Calculated properties

When La$_3$Mg (space group Pm$\bar{3}$m) is calculated with r2SCAN meta-GGA, the E_above_hull is 38 meV per atom, the cohesive energy E$_c$ is 3.41 eV/atom, the density of states at the Fermi energy is 1.12 per eV per atom, the unenhanced Sommerfeld coefficient γ is 10.60 mJ/(mol K²) and the density ρ is 5.42 g cm⁻³. When MgRh$_4$Se$_8$ (space group F$\bar{4}$3m) is calculated with r2SCAN meta-GGA, the E_above_hull is 91 meV per atom, the cohesive energy E$_c$ is 3.93 eV/atom, the density of states at the Fermi energy is 1.04 per eV per atom, the unenhanced Sommerfeld coefficient γ is 32.0 mJ/(mol K²) and the density ρ is 6.14 g cm⁻³. When Rb$_3$CaCe$_3$Se$_8$ (space group R$\bar{3}$m) is calculated with r2SCAN+rVV10, the E_above_hull is 55 meV per atom, the cohesive energy E$_c$ is 4.51 eV/atom, the density of states at the Fermi energy is 0.98 per eV per atom, the unenhanced Sommerfeld coefficient γ is 34.6 mJ/(mol K²) and the density ρ is 4.49 g cm⁻³. We ran r2SCAN meta-GGA on La$_2$Ir$_3$PtGe$_4$ (space group P$\bar{4}$m2) and found that its E_above_hull is 42 meV per atom, its cohesive energy E$_c$ is 5.93 eV/atom, its density of states at the Fermi energy is 0.48 per eV per atom, its unenhanced Sommerfeld coefficient γ is 11.2 mJ/(mol K²), its density ρ is 11.8 g cm⁻³ and its formation enthalpy with spin-orbit coupling is -0.871 eV/atom. When Zr$_3$Cu$_4$Si$_6$ (space group I4/mmm) is calculated with r2SCAN meta-GGA, the E_above_hull is 0.0 meV per atom, the cohesive energy E$_c$ is 5.20 eV/atom, the density of states at the Fermi energy is 0.21 per eV per atom, the unenhanced Sommerfeld coefficient γ is 6.4 mJ/(mol K²) and the density ρ is 5.95 g cm⁻³. We ran r2SCAN meta-GGA on Sc$_4$NiGe$_3$ (space group Pmm2) and found that its E_above_hull is 118 meV per atom, its cohesive energy E$_c$ is 4.83 eV/atom, its density of states at the Fermi energy is 0.69 per eV per atom, its unenhanced Sommerfeld coefficient γ is 12.96 mJ/(mol K²) and its density ρ is 5.10 g cm⁻³. When Zr2V3Al (space group R-3m) is calculated with r2SCAN meta-GGA, the E_above_hull is 64 meV per atom, the cohesive energy E$_c$ is 4.97 eV/atom, the density of states at the Fermi energy is 0.96 per eV per atom, the unenhanced Sommerfeld coefficient γ is 13.50 mJ/(mol K²) and the density ρ is 5.74 g cm⁻³. We ran r2SCAN meta-GGA on Ta$_3$VC$_2$As$_2$ (space group P3m1) and found that its E_above_hull is 25 meV per atom, its cohesive energy E$_c$ is 6.84 eV/atom, its density of states at the Fermi energy is 0.37 per eV per atom, its unenhanced Sommerfeld coefficient γ is 6.88 mJ/(mol K²), its density ρ is 11.7 g cm⁻³ and its formation enthalpy with spin-orbit coupling is -0.643 eV/atom. When BaCaCu$_2$Zn$_2$ (space group P$\bar{3}$m1) is calculated with r2SCAN meta-GGA, the E_above_hull is 54 meV per atom, the cohesive energy E$_c$ is 2.62 eV/atom, the density of states at the Fermi energy is 0.53 per eV per atom, the unenhanced Sommerfeld coefficient γ is 7.50 mJ/(mol K²) and the density ρ is 5.21 g cm⁻³. We ran r2SCAN+rVV10 on Y$_4$SnBiN (space group Cmcm) and found that its E_above_hull is 80 meV per atom, its cohesive energy E$_c$ is 5.20 eV/atom, its density of states at the Fermi energy is 0.41 per eV per atom, its unenhanced Sommerfeld coefficient γ is 6.86 mJ/(mol K²), its density ρ is 6.61 g cm⁻³ and its formation enthalpy with spin-orbit coupling is -1.164 eV/atom. We ran r2SCAN+rVV10 on Y$_6$Ge$_2$Te$_3$Se (space group C2/m) and found that its E_above_hull is 7 meV per atom, its cohesive energy E$_c$ is 5.30 eV/atom, its density of states at the Fermi energy is 0.33 per eV per atom, its unenhanced Sommerfeld coefficient γ is 9.4 mJ/(mol K²), its density ρ is 5.85 g cm⁻³ and its formation enthalpy with spin-orbit coupling is -1.594 eV/atom. We ran r2SCAN meta-GGA on La$_2$Rh$_4$PtSb$_3$ (space group P$\bar{4}$m2) and found that its E_above_hull is 51 meV per atom, its cohesive energy E$_c$ is 5.15 eV/atom, its density of states at the Fermi energy is 0.54 per eV per atom, its unenhanced Sommerfeld coefficient γ is 12.7 mJ/(mol K²), its density ρ is 9.92 g cm⁻³ and its formation enthalpy with spin-orbit coupling is -0.848 eV/atom. When Mg$_6$Pt$_5$Cu (space group P2/m) is calculated with r2SCAN meta-GGA, the E_above_hull is 16 meV per atom, the cohesive energy E$_c$ is 4.33 eV/atom, the density of states at the Fermi energy is 0.22 per eV per atom, the unenhanced Sommerfeld coefficient γ is 6.4 mJ/(mol K²), the density ρ is 10.63 g cm⁻³ and the formation enthalpy with spin-orbit coupling is -0.750 eV/atom. We ran r2SCAN meta-GGA on RhSbTe (space group P21/c) and found that its E_above_hull is 0.0 meV per atom, its cohesive energy E$_c$ is 3.98 eV/atom, its density of states at the Fermi energy is 0.11 per eV per atom, its unenhanced Sommerfeld coefficient γ is 0.75 mJ/(mol K²), its density ρ is 8.42 g cm⁻³ and its formation enthalpy with spin-orbit coupling is -0.550 eV/atom. When RhSbTe (pyrite type) is measured, the density is 8.96 g/cm³ (298 K, X-ray density). When Re7B3 (space group P63mc) is calculated with r2SCAN meta-GGA, the E_above_hull is 12 meV per atom, the cohesive energy E$_c$ is 7.38 eV/atom, the density of states at the Fermi energy is 0.47 per eV per atom, the unenhanced Sommerfeld coefficient γ is 11.2 mJ/(mol K²), the density ρ is 18.63 g cm⁻³ and the formation enthalpy with spin-orbit coupling is -0.203 eV/atom. When it is measured, the Sommerfeld coefficient is 21.5 mJ/(mol K²) (from the heat capacity, on a polycrystal) and the density is 18.629 g/cm³ (X-ray). When ZrRh (space group Cmcm) is calculated with r2SCAN meta-GGA, the E_above_hull is 20 meV per atom, the cohesive energy E$_c$ is 6.42 eV/atom, the density of states at the Fermi energy is 0.70 per eV per atom, the unenhanced Sommerfeld coefficient γ is 3.30 mJ/(mol K²) and the density ρ is 8.95 g cm⁻³. We ran r2SCAN meta-GGA on CuSn4 (space group I4/mmm) and found that its E_above_hull is 128 meV per atom, its cohesive energy E$_c$ is 3.26 eV/atom, its density of states at the Fermi energy is 0.49 per eV per atom, its unenhanced Sommerfeld coefficient γ is 5.80 mJ/(mol K²), its density ρ is 7.19 g cm⁻³ and its formation enthalpy with spin-orbit coupling is 0.131 eV/atom. We ran r2SCAN meta-GGA on NiAu$_2$Sn$_4$ (space group C2/m) and found that its E_above_hull is 7 meV per atom, its cohesive energy E$_c$ is 3.65 eV/atom, its density of states at the Fermi energy is 0.36 per eV per atom, its unenhanced Sommerfeld coefficient γ is 5.88 mJ/(mol K²), its density ρ is 10.08 g cm⁻³ and its formation enthalpy with spin-orbit coupling is -0.155 eV/atom. We ran r2SCAN meta-GGA on Sr$_2$NiIr$_2$ (space group Immm) and found that its E_above_hull is 30 meV per atom, its cohesive energy E$_c$ is 4.76 eV/atom, its density of states at the Fermi energy is 0.43 per eV per atom, its unenhanced Sommerfeld coefficient γ is 5.10 mJ/(mol K²), its density ρ is 9.41 g cm⁻³ and its formation enthalpy with spin-orbit coupling is -0.251 eV/atom. When Cs3Co2Cl8 (space group R-3m) is calculated with r2SCAN+U+rVV10, the E_above_hull is 46 meV per atom, the density of states at the Fermi energy is 0.64 per eV per atom, the unenhanced Sommerfeld coefficient γ is 19.5 mJ/(mol K²) and the density ρ is 3.24 g cm⁻³. We ran r2SCAN meta-GGA on La$_3$CoGe (space group P2$_1$/m) and found that its E_above_hull is 105 meV per atom, its cohesive energy E$_c$ is 4.47 eV/atom, its density of states at the Fermi energy is 0.88 per eV per atom, its unenhanced Sommerfeld coefficient γ is 10.35 mJ/(mol K²) and its density ρ is 6.75 g cm⁻³. When NiPdIn$_2$ (space group Fm$\bar{3}$m) is calculated with r2SCAN meta-GGA, the E_above_hull is 93 meV per atom, the cohesive energy E$_c$ is 3.70 eV/atom, the density of states at the Fermi energy is 0.37 per eV per atom, the unenhanced Sommerfeld coefficient γ is 3.48 mJ/(mol K²) and the density ρ is 10.01 g cm⁻³. We ran r2SCAN meta-GGA on SrPd$_2$As$_2$ (space group P4/mmm) and found that its E_above_hull is 18 meV per atom, its cohesive energy E$_c$ is 3.97 eV/atom, its density of states at the Fermi energy is 0.26 per eV per atom, its unenhanced Sommerfeld coefficient γ is 3.05 mJ/(mol K²) and its density ρ is 7.39 g cm⁻³. As measured, SrPd2As2 (I4/mmm) has a Sommerfeld coefficient of 6.45 mJ/(mol K²) (at low temperatures, from the normal-state heat capacity, on a single crystal). When LaPtZn2 (space group Cmcm) is calculated with r2SCAN meta-GGA, the E_above_hull is 11 meV per atom, the cohesive energy E$_c$ is 3.91 eV/atom, the density of states at the Fermi energy is 0.43 per eV per atom, the unenhanced Sommerfeld coefficient γ is 4.04 mJ/(mol K²), the density ρ is 9.61 g cm⁻³ and the formation enthalpy with spin-orbit coupling is -0.756 eV/atom. When Mg$_6$RuZn$_{12}$ (space group R$\bar{3}$) is calculated with r2SCAN meta-GGA, the E_above_hull is 95 meV per atom, the cohesive energy E$_c$ is 1.89 eV/atom, the density of states at the Fermi energy is 0.29 per eV per atom, the unenhanced Sommerfeld coefficient γ is 12.7 mJ/(mol K²) and the density ρ is 5.48 g cm⁻³. When PdPt$_2$Cu (space group Imma) is calculated with r2SCAN meta-GGA, the E_above_hull is 0.0 meV per atom, the cohesive energy E$_c$ is 4.96 eV/atom, the density of states at the Fermi energy is 0.86 per eV per atom, the unenhanced Sommerfeld coefficient γ is 8.12 mJ/(mol K²), the density ρ is 16.2 g cm⁻³ and the formation enthalpy with spin-orbit coupling is -0.121 eV/atom. We ran r2SCAN meta-GGA on Ta$_5$W$_4$ (space group I4/mmm) and found that its E_above_hull is 45 meV per atom, its cohesive energy E$_c$ is 8.01 eV/atom, its density of states at the Fermi energy is 0.86 per eV per atom, its unenhanced Sommerfeld coefficient γ is 18.27 mJ/(mol K²), its density ρ is 17.86 g cm⁻³ and its formation enthalpy with spin-orbit coupling is -0.051 eV/atom. We ran r2SCAN+rVV10 on CuAuIn$_2$Se$_4$ (space group I$\bar{4}$2m) and found that its E_above_hull is 55 meV per atom, its cohesive energy E$_c$ is 3.44 eV/atom, its density of states at the Fermi energy is 0.007 per eV per atom, its unenhanced Sommerfeld coefficient γ is 0.136 mJ/(mol K²), its density ρ is 6.54 g cm⁻³ and its formation enthalpy with spin-orbit coupling is -0.431 eV/atom. When VRhIrZn (space group F-43m) is calculated with r2SCAN meta-GGA, the E_above_hull is 78 meV per atom, the cohesive energy E$_c$ is 5.14 eV/atom, the density of states at the Fermi energy is 0.85 per eV per atom, the unenhanced Sommerfeld coefficient γ is 7.96 mJ/(mol K²), the density ρ is 12.63 g cm⁻³ and the formation enthalpy with spin-orbit coupling is -0.457 eV/atom. We ran r2SCAN meta-GGA on VPt$_2$ (space group Cmcm) and found that its E_above_hull is 45 meV per atom, its cohesive energy E$_c$ is 5.91 eV/atom, its density of states at the Fermi energy is 0.63 per eV per atom, its unenhanced Sommerfeld coefficient γ is 4.44 mJ/(mol K²), its density ρ is 16.75 g cm⁻³ and its formation enthalpy with spin-orbit coupling is -0.556 eV/atom. Experimentally, VPt2 (Immm) has a formation enthalpy of -111.6 kJ/mol (direct synthesis calorimetry at 1473 K). When La$_2$YAg$_2$Al$_7$ (space group R$\bar{3}$m) is calculated with r2SCAN meta-GGA, the E_above_hull is 50 meV per atom, the cohesive energy E$_c$ is 4.03 eV/atom, the density of states at the Fermi energy is 0.33 per eV per atom, the unenhanced Sommerfeld coefficient γ is 9.4 mJ/(mol K²) and the density ρ is 5.19 g cm⁻³. We ran r2SCAN meta-GGA on Y$_3$Pt$_7$Ga$_4$ (space group C2/m) and found that its E_above_hull is 16 meV per atom, its cohesive energy E$_c$ is 5.62 eV/atom, its density of states at the Fermi energy is 0.39 per eV per atom, its unenhanced Sommerfeld coefficient γ is 12.7 mJ/(mol K²), its density ρ is 12.83 g cm⁻³ and its formation enthalpy with spin-orbit coupling is -1.058 eV/atom.